- Cs5Te2Cl (Cmcm): PBE computed direct band gap 1.33 eV
- Eu3O4Br (Cmcm, #63): r2SCAN+rVV10 computed direct band gap 0.08 eV
- BeAl2S4 (I-4): HSE06 computed direct band gap 3.92 eV
- MgMn2As2 (P-3m1, #164): HSE06 computed direct band gap 1.84 eV
- KIrS2 (R-3m, #166): HSE06 computed direct band gap 2.50 eV
- LiTlS2 (R-3m, #166): r2SCANh computed direct band gap 1.48 eV, computed Eg (with SOC) 1.38 eV, density 5.79 g cm⁻³, energy relative to competing phases 106 meV per atom
- Fr2GeRnF6 (I4/mmm, #139): HSE06 computed direct band gap 6.75 eV
- NaLiFe2Te4 (I-42m, #121): HSE06 computed direct band gap 1.28 eV
- SrCu2SiS4 (I-42m, #121): HSE06 computed direct band gap 2.42 eV [experiment: SrCu2SiS4 (P31): smallest direct gap = 3.4 eV (powder, diffuse reflectance)]
- Lu3TeS2Br3 (P21/m): HSE06 computed direct band gap 2.25 eV
- Cd7In2Te10 (C2): r2SCAN+rVV10 computed direct band gap 1.18 eV
- Te2O5 (P-1, #2): r2SCAN+D4 computed direct band gap 3.11 eV
- Ca2ZrTiO6 (R3, #146): r2SCANh computed direct band gap 5.36 eV, density 4.09 g cm⁻³, energy relative to competing phases 42 meV per atom
- LuAsO4 (I41/amd, #141): HSE06 computed direct band gap 6.03 eV, density 6.86 g cm⁻³, energy relative to competing phases -185 meV per atom
- TiCl3 (C2, #5): r2SCAN+U+rVV10 computed direct band gap 1.60 eV
- PdCl2 (P21/c): HSE06 computed direct band gap 2.63 eV
- SbI (C2/m): HSE06 computed direct band gap 1.34 eV
- TlGe3AsSe5 (P1, #1): HSE06 computed direct band gap 1.70 eV
- CdAlBr3Cl (P-1): HSE06+D3 computed direct band gap 3.70 eV, density 3.85 g cm⁻³, energy relative to competing phases 24 meV per atom
- Hg2Sb4O5Br4 (C2/c): HSE06 computed direct band gap 2.97 eV
- BS (I4/m, #87): HSE06 computed direct band gap 3.30 eV
- LaI3 (P21/m, #11): r²SCAN computed direct band gap 2.55 eV
- Mg(N3)2 (Ama2): HSE06 computed direct band gap 5.86 eV
- SrNbO2N (Ima2, #46): HSE06 computed direct band gap 1.38 eV, density 5.77 g cm⁻³, energy relative to competing phases 17 meV per atom [experiment: SrNbO2N (perovskite, I4/mcm): band gap = 1.8 eV (powder, UV-vis diffuse reflectance spectroscopy)]
- BaHgSe2 (Pnnm, #58): r2SCAN+rVV10 computed direct band gap 2.59 eV [experiment: BaHgSe2 (Pmc21): band gap = 1.56 eV (optical diffuse reflectance spectroscopy)]
- RbScInSe3 (C2/m): HSE06 computed direct band gap 2.34 eV, density 3.86 g cm⁻³
- AgNiCl3 (R3c, #161): HSE06 computed direct band gap 3.67 eV
- CaGeO3 (R-3, #148): HSE06 computed direct band gap 6.20 eV, density 4.62 g cm⁻³, energy relative to competing phases 95 meV per atom [experiment: CaGeO3 (perovskite, Pnma): density = 5.17 g/cm³]
- Mg2Sn2SbP3 (C2, #5): r2SCANh computed direct band gap 1.69 eV, density 3.86 g cm⁻³, energy relative to competing phases 49 meV per atom
- Fe2Mo2O9 (Immm, #71): r2SCAN+U computed direct band gap 3.01 eV
- S2I2 (C2): HSE06 computed direct band gap 2.54 eV
- LiSrBi (P-6m2): HSE06 computed direct band gap 0.95 eV, density 5.55 g cm⁻³, energy relative to competing phases 105 meV per atom